Simulation summary

| Compound | Space group | System | experiment | Method | Remark | Result |
|---|---|---|---|---|---|---|
| C1 Ti1 W1 | R3m | - | - | PBEsol | - | lowest optical phonon at the zone centre (negative if imaginary) 197.3 cm⁻¹ |
| B6 Ba1 Co12 | R-3m | compare: mixture | - | PBE | - | volume in PBE 10.35 Å³ per atom; formation energy in PBE -0.239 eV per atom; largest moment on an atom in PBE 0.91 μB |
| F3 Hg2 I1 | Cm | - | - | r²SCAN+D4 | - | depth of the polar well 15.6 meV per atom |
| T2-MgAl2C2 | - | - | - | PBEsol | - | hole mass (harmonic mean over directions) 0.615 m_e |
| MnFeCoNi | Pmmm | 2 + 2 superlattice | - | PBEsol | doubtful: it includes the strain energy of another functional's geometry | energy of formation 0.10 eV/atom |
| Ca1 La1 N2 Na1 | P3m1 | - | - | r²SCAN+rVV10 | - | static permittivity 38.4 |
| Hf3 Se6 Te1 | P2_1/m | - | - | r²SCAN+rVV10 | - | density 7.42 g/cm³; energy above competing phases 48 meV/atom; cohesive energy 5.22 eV/atom |
| CsNbF6 | R-3 | (11-20) surface, 8.0 Å film | - | PBEsol | - | surface ionization energy 9.59 eV |
| Al1 Li1 Se4 Si1 | I222 | - | - | r²SCAN+rVV10, for one domain at 0 K | - | size of the longitudinal piezoelectric coefficient d along c 0.0 pC/N |
| LaSn2Pb | P4/mmm | - | - | PBEsol | - | shear modulus (Hill average) 29.10 GPa; Young's modulus (Hill average) 75.09 GPa; highest zone-centre vibration of the computed cell 139.4 cm⁻¹; energy of mixing from LaPb3 and LaSn3 in the Pm-3m structure 6.842 meV/atom; Poisson's ratio (Hill average) 0.290; longitudinal speed of sound in a polycrystal 3.341 km/s |
| inverse perovskite Sr3NSb | - | at the lattice parameters of Sr3NBi | unstrained Sr3NSb (Pm-3m): band gap 1.15 eV (powder, diffuse reflectance) | PBEsol | - | computed smallest direct gap 0.195 eV |
| B1 Ba1 Cu1 O5 Tb1 | P4bm | - | - | r²SCAN | 4f moments left out | largest atomic moment 0.51 μB; magnetisation 0.00 T; lead of parallel spins over the best other order -77 meV per magnetic atom |
| Bi1 Mg1 Sr1 | I4/mmm | nonmagnetic calculation | - | r²SCAN | - | shear modulus 25 GPa; Young's modulus 62 GPa |
| Al1 Ca7 | Fm-3m | - | - | PBE | - | density 1.71 g/cm³; energy above competing phases 123 meV/atom; cohesive energy 2.05 eV/atom; states at Fermi level 1.14 per eV per atom |
| ordered Hf0.5Zr0.5O2 | C2/m | atomically thin sheet, 2-layer stack | - | rev-vdW-DF2 | - | cleavage energy 0.31 J/m2 |
| Ca3 O12 Sc2 Ti3 | R3 | - | - | HSE06 | - | computed least direct gap 4.48 eV |
| Bi2 Sb2 Se1 Te5 | Cm | atomically thin sheet, 1-layer slab | - | LDA | - | cleavage energy 0.38 J/m2 |
| ordered Cd0.75Hg0.25Te | P-43m | - | Cd0.75Hg0.25Te (alloy, F-43m): optical gap 1.03 eV (film, electrodeposited, annealed at 300 C, optical absorption) | r²SCANh | - | computed band gap 1.27 eV |
| Ga2 Zn1 Zr1 | P4/mmm | - | - | r²SCAN | - | density 7.45 g/cm³; energy above competing phases -9 meV/atom; states at Fermi level 0.22 per eV per atom |
| Li1 Na1 O3 Ti1 | C2/m | - | - | r²SCAN | - | volume 9.9 Å³/atom |
| At1 Eu2 F3 | P-3m1 | - | - | r²SCAN+rVV10 | - | volume 20.1 Å³/atom |
| F2 La2 S3 Sr1 | P4/nmm | - | - | PET-OMat, on slabs that it relaxed and DFT didn't | - | mean surface energy of the equilibrium shape, from slabs that a learned potential alone relaxed 0.42 J/m²; share of the equilibrium shape on its main form of face, from slabs that a learned potential alone relaxed 53 %; flatness of the equilibrium shape, from slabs that a learned potential alone relaxed 1.55; elongation of the equilibrium shape, from slabs that a learned potential alone relaxed 1; sphericity of the equilibrium shape, from slabs that a learned potential alone relaxed 0.85 |
| Au1 Na1 S1 | Fddd | - | - | HSE06 | - | computed band gap 2.89 eV |
| In1 La2 Ni2 | Cmmm | - | - | PBE | - | volume 23.4 Å³/atom |
| Ba3 Nb6 O26 Si4 | P-62m | - | - | r²SCAN | - | density 4.55 g/cm³; energy above competing phases -14 meV/atom; cohesive energy 6.62 eV/atom |
| Ga2 Sc1 Ti1 | Fm-3m | - | - | r²SCAN | - | net moment 0.00 μB/atom |
| F1 O2 Ta1 | Pmma | - | - | r²SCAN | - | volume 15.0 Å³/atom |
| A15 Nb3Sn | - | - | - | rev-vdW-DF2 | - | density of states within about 0.4 eV of the Fermi level 1.220 states/eV per atom |
| Ba1 F1 Li1 S1 | R-3m | - | - | HSE06 | - | energy of formation -2.60 eV/atom |
| rocksalt LiBr | Fm-3m | at a pressure of 5 GPa | LiBr (Fm-3m) at ambient pressure: C11 39.4 GPa (300 K), C12 18.7 GPa (300 K); LiBr (NaCl structure, Fm-3m) at ambient pressure: Young's modulus 37.67 GPa (polycrystal, 298 K, Voigt-Reuss-Hill average of single-crystal constants, from single-crystal elastic constants); LiBr (rock salt, Fm-3m) at ambient pressure: shear modulus 15.06 GPa (295 K, Hill average of single-crystal elastic constants, ultrasonic pulse), C44 19.1 GPa (single crystal) | PBE | - | shear modulus (Hill average) 26.51 GPa; Young's modulus (Hill average) 66.76 GPa; elastic constant C11 84.69 GPa; elastic constant C12 26.89 GPa; elastic constant C44 25.03 GPa |
| Bi2 S2 Se1 | P3m1 | - | - | r²SCAN+D4 | - | energy of formation -0.43 eV/atom |
| Ac1 Cu1 O2 | R-3m | - | - | r²SCAN | - | energy of formation -2.46 eV/atom |